formula; space group; case; experiment; functional; remark; result
trigonal Cr₃SCl₇; P3m1, trigonal; -; -; r2SCAN+U+rVV10; -; "energy above the hull (EAH) 14 meV/atom; crystallographic density Dx 3.07 g/cc"
AlPS4; P-42c; Mg on Al's site; -; r2SCAN+rVV10 with HSE06 band edges; -; emission bandwidth at 300 K for electron capture by a center of charge 0 0.47 eV
β-Ta₂N(112̄1̄) on a half-Heusler LiAlSi(110) substrate; -; -; -; r2SCAN+rVV10; this method failed a lab check: work of separation; work of separation 2.40 J m-2
cubic V₄SiS₈; F4̄3m, cubic; cell parameters taken from V₄SiSe₈; -; PET-OMat-S (machine-learned potential); -; lowest optical-branch frequency at the BZ center (negative for an imaginary mode) 85.13 1/cm
MgSn4Te5; R-3m; -; -; r2SCAN+rVV10; -; "imaginary part of the interband dielectric function at 0.5 eV 1.8; imaginary part of the interband dielectric function at 0.75 eV 4.6; imaginary part of the interband dielectric function at 1 eV 12; imaginary part of the interband dielectric function at 1.25 eV 25; imaginary part of the interband dielectric function at 1.5 eV 50; imaginary part of the interband dielectric function at 2 eV 48"
tetragonal Ca₃BN₃; P4/mmm, tetragonal; -; volume 14.78 Å³/atom (diffraction); r2SCAN+SOC; -; volume per atom 14.6 Å³/atom
Hf-Al-Zr-Si-O-N glass (cation ratio Hf:Al:Zr:Si = 60:20:14:6, N/(N+O) = 0.49); -; -; -; r2SCAN+rVV10; a learned potential made the glass; "harmonic cV at 100 K 0.122 kJ/(kg K); harmonic cV at 150 K 0.184 kJ/(kg K); harmonic cV at 200 K 0.234 kJ/(kg K); harmonic cV at 250 K 0.274 kJ/(kg K); harmonic cV at 300 K 0.304 kJ/(kg K); harmonic cV at 400 K 0.344 kJ/(kg K)"
BiCo2GaO5; P21/c; -; -; r2SCAN+U+rVV10; -; "largest atomic magnetic moment 2.49 μB; magnetic polarization J 0.00 T; ferromagnetic stabilization energy relative to the lowest competing magnetic order -28 meV per magnetic atom"
orthorhombic Y₄GaCBi; Cmcm, orthorhombic; -; -; r2SCAN; -; "unscreened plasma frequency 1.28 eV; root-mean-square Fermi velocity 3.78 ×10⁵ m/s; product of resistivity and mean free path 120 ×10⁻¹⁶ Ω m²; minimum plasma frequency 1.07 eV; max. plasma freq. 1.59 eV; ρλ along the most favorable axis 90.6 ×10⁻¹⁶ Ω m²"
orthorhombic BaPd₃Ge (barium palladium germanide); Imma, orthorhombic; -; -; mBEEF; -; D(E) averaged from about 0.4 eV below to about 0.4 eV above EF 0.393 states/eV per atom
CaSc2Te4; Pnma; -; -; r2SCAN; -; electronic contribution to the dielectric constant from r2SCAN 10.03
MnIrO6; C2; -; -; r2SCAN+rVV10; -; "Mn-site μ_spin magnitude (incl. SOC) 2.20 μB; Ir-site μ_spin magnitude (incl. SOC) 0.27 μB; O-site μ_spin magnitude (incl. SOC) 0.16 μB"
cubic LaS(100) on a tetragonal CdSnP₂(100) substrate; -; -; -; r2SCAN+rVV10; -; "shortest film–substrate distance 2.82 Å; interface dipole potential step ΔV -3.03 eV"
InF3; R-3c; Zr on In's site; -; r2SCAN with HSE06 band edges; further charges may be stable; "number of unpaired spins in charge state +1 0.00; number of unpaired spins in charge state 0 1"
NbWSi; Fmmm; -; -; r2SCAN; -; "λ 0.764; 300 K electron mean free path 2.676 nm"
2D heterostructure HfS₂/MoTeSe; -; -; -; r2SCAN+rVV10 with HSE06 band edges; -; conduction-band edge of the top layer above that of the bottom layer -0.644 eV